BaCa<sub>2</sub>Pt [Cmcm] by r²SCAN => energy above the ground-state hull 50 meV atom⁻¹, E<sub>coh</sub> per atom 3.55 eV/atom, DOS(E<sub>F</sub>) 0.51 per eV per atom, unrenormalised electronic heat capacity coefficient 4.84 mJ/(mol K²), mass per unit volume 4.84 g cm⁻³, formation enthalpy with spin-orbit coupling -0.558 eV/atom
Mg<sub>2</sub>Hf<sub>3</sub>Ag<sub>2</sub> [Cmmm] by r²SCAN => energy above the ground-state hull 91 meV atom⁻¹, E<sub>coh</sub> per atom 4.07 eV/atom, DOS(E<sub>F</sub>) 0.70 per eV per atom, unrenormalised electronic heat capacity coefficient 11.55 mJ/(mol K²), mass per unit volume 9.10 g cm⁻³, formation enthalpy with spin-orbit coupling -0.030 eV/atom
Ti<sub>2</sub>N [R-3m] by PBEsol+DMFT => Sommerfeld parameter γ 7.872 mJ/(mol K²)
MgTi<sub>4</sub>Se<sub>8</sub> [C2/m] by r²SCAN => energy above the ground-state hull 4 meV atom⁻¹, E<sub>coh</sub> per atom 4.48 eV/atom, DOS(E<sub>F</sub>) 0.50 per eV per atom, unrenormalised electronic heat capacity coefficient 15.3 mJ/(mol K²), mass per unit volume 4.87 g cm⁻³
La<sub>3</sub>Mn<sub>4</sub>AmO<sub>12</sub> [Pm] by r²SCAN+U => energy above the ground-state hull 10 meV atom⁻¹, DOS(E<sub>F</sub>) 0.11 per eV per atom, unrenormalised electronic heat capacity coefficient 5.4 mJ/(mol K²), mass per unit volume 7.36 g cm⁻³, formation enthalpy with spin-orbit coupling -2.938 eV/atom
Nb<sub>2</sub>Ni<sub>3</sub>Rh<sub>3</sub> [Pmmm] by r²SCAN => energy above the ground-state hull 9 meV atom⁻¹, E<sub>coh</sub> per atom 5.82 eV/atom, DOS(E<sub>F</sub>) 0.50 per eV per atom, unrenormalised electronic heat capacity coefficient 9.52 mJ/(mol K²), mass per unit volume 10.45 g cm⁻³
Zr<sub>2</sub>Ni<sub>3</sub> [Fdd2] by r²SCAN => energy above the ground-state hull 54 meV atom⁻¹, E<sub>coh</sub> per atom 5.46 eV/atom, DOS(E<sub>F</sub>) 0.66 per eV per atom, unrenormalised electronic heat capacity coefficient 7.75 mJ/(mol K²), mass per unit volume 7.92 g cm⁻³ [observed: Zr2Ni3 (amorphous): density = 7.81 g/cm³]
MgCo [P4/nmm] by r²SCAN => energy above the ground-state hull 76 meV atom⁻¹, E<sub>coh</sub> per atom 3.14 eV/atom, DOS(E<sub>F</sub>) 0.59 per eV per atom, unrenormalised electronic heat capacity coefficient 2.76 mJ/(mol K²), mass per unit volume 4.47 g cm⁻³
ScFe<sub>2</sub>Pd<sub>9</sub> [P4/mmm] by r²SCAN => energy above the ground-state hull 11 meV atom⁻¹, E<sub>coh</sub> per atom 4.57 eV/atom, DOS(E<sub>F</sub>) 0.51 per eV per atom, unrenormalised electronic heat capacity coefficient 14.4 mJ/(mol K²), mass per unit volume 10.4 g cm⁻³
MnNiRhZn [F-43m] by r²SCAN => energy above the ground-state hull 8 meV atom⁻¹, E<sub>coh</sub> per atom 4.06 eV/atom, DOS(E<sub>F</sub>) 0.35 per eV per atom, unrenormalised electronic heat capacity coefficient 3.28 mJ/(mol K²), mass per unit volume 9.14 g cm⁻³
BaCa<sub>2</sub>As<sub>2</sub> [P-3m1] by r²SCAN => lowest zone-center optical phonon frequency (negative if imaginary) 76.37 1/cm, average linear thermal expansion coefficient at 300 K 12.46 ppm/K, CTE perpendicular to c at 300 K 11.13 ppm/K, α<sub>c</sub> at 300 K 15.10 ppm/K, Grüneisen parameter at 300 K 1.190, isobaric heat capacity C<sub>p</sub> at T = 300 K 121.40 J/(mol K)
amorphous W<sub>45</sub>Al<sub>25</sub>Hf<sub>15</sub>Si<sub>15</sub> by r²SCAN (remark: a learned potential made the glass; some cells are partly ordered) => Fermi-level density of states 0.49 per eV per atom, unrenormalised electronic heat capacity coefficient 1.4 ×10⁻⁴ k_B/K per atom
Zr<sub>2</sub>NiP [Amm2] by PBEsol+DMFT => Sommerfeld parameter γ 7.400 mJ/(mol K²)
K<sub>3</sub>As [P6<sub>3</sub>/mmc] by GGA-PBEsol => lowest zone-center optical phonon frequency (negative if imaginary) 47.40 1/cm, average linear thermal expansion coefficient at 300 K 35.08 ppm/K, CTE perpendicular to c at 300 K 36.68 ppm/K, α<sub>c</sub> at 300 K 31.89 ppm/K, Grüneisen parameter at 300 K 1.343, isobaric heat capacity C<sub>p</sub> at T = 300 K 102.12 J/(mol K)
SrPdSi [P-6m2] by r²SCAN => energy above the ground-state hull 104 meV atom⁻¹, E<sub>coh</sub> per atom 4.22 eV/atom, DOS(E<sub>F</sub>) 0.76 per eV per atom, unrenormalised electronic heat capacity coefficient 5.34 mJ/(mol K²), mass per unit volume 5.22 g cm⁻³
Na<sub>2</sub>CuSbS<sub>4</sub> [Pmm2] by PBEsol+DMFT => Sommerfeld parameter γ 15.240 mJ/(mol K²)
TaIrCoAl [P4mm] by PBEsol+DMFT => Sommerfeld parameter γ 6.180 mJ/(mol K²)
V2Pt9Ga [P4/mmm] by r²SCAN => energy above the ground-state hull 2 meV atom⁻¹, E<sub>coh</sub> per atom 5.79 eV/atom, DOS(E<sub>F</sub>) 0.60 per eV per atom, unrenormalised electronic heat capacity coefficient 16.9 mJ/(mol K²), mass per unit volume 17.97 g cm⁻³, formation enthalpy with spin-orbit coupling -0.496 eV/atom
doubly substituted Cu<sub>3</sub>Al (Cu → Au at 9 of 18 Cu sites, Al → Pb at 3 of 6 Al sites) by r²SCAN (remark: it fails the test of stability) => relative formation volume -1.95 %, formation enthalpy -0.0570 eV/atom, formation energy relative to competing phases 0.092 eV/atom
YLuNi4Sb2 [P-6m2], 1 + 1 superlattice by PBEsol+DMFT => Sommerfeld parameter γ 24.176 mJ/(mol K²)
Ir<sub>3</sub>Co [I4/mmm], -1% uniaxial strain along [001] by PBEsol+DMFT => Sommerfeld parameter γ 15.424 mJ/(mol K²)
HfTi2Nb6WSe16 [P-6m2], double counting: fixed, bands: pbesol, kelvin: 600 by PBEsol+DMFT at 600 K with a fixed double counting => percentage of magnetic-ion-derived states at the poorer edge of the DMFT gap E<sub>g</sub>, reported as 0 if E<sub>g</sub> is zero or set by a wide band 0.00 %, electronic heat capacity coefficient by DMFT 39 mJ/(mol K²)
ScZn<sub>2</sub>Ga [Cmcm] by r²SCAN => energy above the ground-state hull 64 meV atom⁻¹, E<sub>coh</sub> per atom 2.86 eV/atom, DOS(E<sub>F</sub>) 0.45 per eV per atom, unrenormalised electronic heat capacity coefficient 4.24 mJ/(mol K²), mass per unit volume 6.02 g cm⁻³
Cr [Im-3m] by r²SCAN => energy above the ground-state hull 0.0 meV atom⁻¹, E<sub>coh</sub> per atom 3.49 eV/atom, DOS(E<sub>F</sub>) 0.10 per eV per atom, unrenormalised electronic heat capacity coefficient 0.24 mJ/(mol K²), mass per unit volume 6.65 g cm⁻³ [observed: cohesive energy = 95 kcal/mol (298 K), Sommerfeld coefficient = 1.4 mJ/(mol K²) (bcc), density = 7.2 g/cm³ (bcc, 293 K)]
Ce<sub>2</sub>PuZrN<sub>4</sub> [P2/m] by r²SCAN => energy above the ground-state hull 29 meV atom⁻¹, E<sub>coh</sub> per atom 6.25 eV/atom, DOS(E<sub>F</sub>) 0.59 per eV per atom, unrenormalised electronic heat capacity coefficient 11.12 mJ/(mol K²), mass per unit volume 9.45 g cm⁻³, formation enthalpy with spin-orbit coupling -1.754 eV/atom
Sr<sub>2</sub>OTe [P4/nmm] by PET-OMAD-S (machine-learned potential) => S_298.15 149.12 J/(mol K)
ScTa<sub>5</sub>C<sub>6</sub> [C2/m] by r²SCAN => energy above the ground-state hull 0.0 meV atom⁻¹, E<sub>coh</sub> per atom 8.24 eV/atom, DOS(E<sub>F</sub>) 0.26 per eV per atom, unrenormalised electronic heat capacity coefficient 7.2 mJ/(mol K²), mass per unit volume 12.6 g cm⁻³, formation enthalpy with spin-orbit coupling -0.777 eV/atom
SmBO3 [P-1] by r²SCAN => lattice vibrational entropy at 50 K 6.0 J/(mol K), lattice vibrational entropy at 100 K 22.5 J/(mol K), lattice vibrational entropy at 200 K 57.5 J/(mol K), lattice vibrational entropy at 298 K 87.0 J/(mol K), lattice vibrational entropy at 600 K 153.5 J/(mol K), lattice vibrational entropy at 1000 K 211.0 J/(mol K)
Nb<sub>2</sub>Rh<sub>3</sub>Pd<sub>3</sub> [Pmmm] by r²SCAN => energy above the ground-state hull 39 meV atom⁻¹, E<sub>coh</sub> per atom 5.66 eV/atom, DOS(E<sub>F</sub>) 0.47 per eV per atom, unrenormalised electronic heat capacity coefficient 8.80 mJ/(mol K²), mass per unit volume 11.37 g cm⁻³
Rh<sub>4</sub>SbAs<sub>3</sub> [Pm] by r²SCAN => energy above the ground-state hull 40 meV atom⁻¹, E<sub>coh</sub> per atom 4.62 eV/atom, DOS(E<sub>F</sub>) 0.44 per eV per atom, unrenormalised electronic heat capacity coefficient 8.32 mJ/(mol K²), mass per unit volume 9.59 g cm⁻³, formation enthalpy with spin-orbit coupling -0.499 eV/atom
BeTe [Cmc2<sub>1</sub>] by GGA-PBEsol => average linear thermal expansion coefficient at 300 K 7.048 ppm/K, Grüneisen parameter at 300 K 0.823, isobaric heat capacity C<sub>p</sub> at T = 300 K 41.26 J/(mol K), S_298.15 53.10 J/(mol K) [observed: BeTe (F-43m): linear thermal expansion coefficient = 7.66 10⁻⁶/K (300 K, handbook value)]
monoclinic ZrO<sub>2</sub> [P2<sub>1</sub>/c] by r²SCAN, quasi-harmonic to first order, at constant pressure, with the electrons' part, if any => heat capacity at constant pressure at 300 K (r2SCAN) 57.0 J/(mol K) [observed: heat capacity = 56.19 J/(mol K) (298.15 K, evaluated compilation)]